orthorhombic Y3SiTe2 (Immm, orthorhombic) / DFT-r2SCAN / electron phonon coupling lambda 0.24 / three lowest branches share of lambda 18 % / superconducting temperature 0.00 K / superconducting temperature anisotropic 0.00 K / Sommerfeld coefficient with phonon enhancement 5.9 mJ/(K² mol of formula units) / states of both spins at Fermi level 0.34 per eV per atom
YZn3 (Pnma) / DFT-r2SCAN / electron phonon coupling lambda 0.42 / three lowest branches share of lambda 15 % / superconducting temperature 0.33 K / superconducting temperature anisotropic 0.34 K / superconducting temperature by McMillan's formula 0.37 K / superconducting temperature by Allen and Dynes formula 0.38 K
tetragonal TiW7 (P4/mmm, tetragonal) / PBEsol + SOC / electron phonon coupling lambda 0.18 / three lowest branches share of lambda 14 % / superconducting temperature 0.00 K / superconducting temperature anisotropic 0.00 K / Sommerfeld coefficient with phonon enhancement 9.0 mJ/(K² mol of formula units) / states of both spins at Fermi level 0.40 per eV per atom
Y3NiAl3Ge2 (P-62m) / DFT-r2SCAN / electron phonon coupling lambda 0.40 / three lowest branches share of lambda 15 % / superconducting temperature 0.39 K / superconducting temperature anisotropic 0.47 K / superconducting temperature by McMillan's formula 0.45 K / superconducting temperature by Allen and Dynes formula 0.46 K
D019 YAl3 (P63/mmc) / DFT-r2SCAN / electron phonon coupling lambda 0.27 / three lowest branches share of lambda 23 % / superconducting temperature 0.00 K / superconducting temperature anisotropic 0.00 K / Sommerfeld coefficient with phonon enhancement 3.8 mJ/(K² mol of formula units) / states of both spins at Fermi level 0.32 per eV per atom
alpha-LaC2 / DFT-r2SCAN / electron phonon coupling lambda 0.48 / three lowest branches share of lambda 55 % / superconducting temperature 1.2 K / superconducting temperature anisotropic 1.4 K / superconducting temperature by McMillan's formula 1.5 K / superconducting temperature by Allen and Dynes formula 1.5 K; vs experiment: superconducting temperature = 1.6 K (CaC2 type)
TiP-type HfAs / DFT-r2SCAN / electron phonon coupling lambda 0.26 / three lowest branches share of lambda 21 % / superconducting temperature 0.00 K / superconducting temperature anisotropic 0.00 K / Sommerfeld coefficient with phonon enhancement 1.8 mJ/(K² mol of formula units) / states of both spins at Fermi level 0.31 per eV per atom
hexagonal Ti5Si3 (P6_3/mcm, hexagonal) / DFT-r2SCAN / electron phonon coupling lambda 0.26 / three lowest branches share of lambda 16 % / superconducting temperature 0.00 K / superconducting temperature anisotropic 0.00 K / Sommerfeld coefficient with phonon enhancement 11 mJ/(K² mol of formula units) / states of both spins at Fermi level 0.46 per eV per atom
monoclinic CaSb2 (P2_1/m, monoclinic) / DFT-r2SCAN / electron phonon coupling lambda 0.57 / three lowest branches share of lambda 40 % / superconducting temperature 1.1 K / superconducting temperature anisotropic 1.7 K / superconducting temperature by McMillan's formula 1.2 K / superconducting temperature by Allen and Dynes formula 1.2 K; vs experiment: electron–phonon coupling constant = 0.458 (monoclinic, single crystal, by McMillan's formula, specific heat and Tc), superconducting temperature = 1.52 K (by heat capacity, on a single crystal)
orthorhombic LaMg7Zn5 (Imm2, orthorhombic) / DFT-r2SCAN / electron phonon coupling lambda 0.25 / three lowest branches share of lambda 18 % / superconducting temperature 0.00 K / superconducting temperature anisotropic 0.00 K / Sommerfeld coefficient with phonon enhancement 10 mJ/(K² mol of formula units) / states of both spins at Fermi level 0.27 per eV per atom
orthorhombic LaRhIr (Imma, orthorhombic) / DFT-r2SCAN / electron phonon coupling lambda 0.31 / three lowest branches share of lambda 20 % / superconducting temperature 0.00 K / superconducting temperature anisotropic 0.00 K / Sommerfeld coefficient with phonon enhancement 3.5 mJ/(K² mol of formula units) / states of both spins at Fermi level 0.38 per eV per atom
NiSi2P3 (Imm2) / DFT-r2SCAN / electron phonon coupling lambda 0.20 / three lowest branches share of lambda 58 % / superconducting temperature 0.00 K / superconducting temperature anisotropic 0.00 K / Sommerfeld coefficient with phonon enhancement 3.5 mJ/(K² mol of formula units) / states of both spins at Fermi level 0.21 per eV per atom
tetragonal PrRu2Ge2 (I4/mmm, tetragonal) / DFT-r2SCAN / electron phonon coupling lambda 0.27 / three lowest branches share of lambda 33 % / superconducting temperature without 4f moments 0.00 K / superconducting temperature anisotropic without 4f moments 0.00 K / Sommerfeld coefficient with phonon enhancement 6.0 mJ/(K² mol of formula units) / states of both spins at Fermi level 0.40 per eV per atom
cubic NdTl3 (Pm-3m, cubic) / DFT-r2SCAN / electron phonon coupling lambda 0.57 / three lowest branches share of lambda 30 % / superconducting temperature without 4f moments 1.0 K / superconducting temperature anisotropic without 4f moments 1.1 K / superconducting temperature by McMillan's formula without 4f moments 1.2 K / superconducting temperature by Allen and Dynes formula without 4f moments 1.2 K
TiIrPtZn (I-4m2) / PBEsol + SOC / electron phonon coupling lambda 0.22 / three lowest branches share of lambda 40 % / superconducting temperature 0.00 K / superconducting temperature anisotropic 0.00 K / Sommerfeld coefficient with phonon enhancement 3.8 mJ/(K² mol of formula units) / states of both spins at Fermi level 0.33 per eV per atom
PrNi2B2C (I4/mmm) / DFT-r2SCAN / electron phonon coupling lambda 0.35 / three lowest branches share of lambda 29 % / superconducting temperature without 4f moments 0.14 K / superconducting temperature anisotropic without 4f moments 0.45 K / superconducting temperature by McMillan's formula without 4f moments 0.16 K / superconducting temperature by Allen and Dynes formula without 4f moments 0.16 K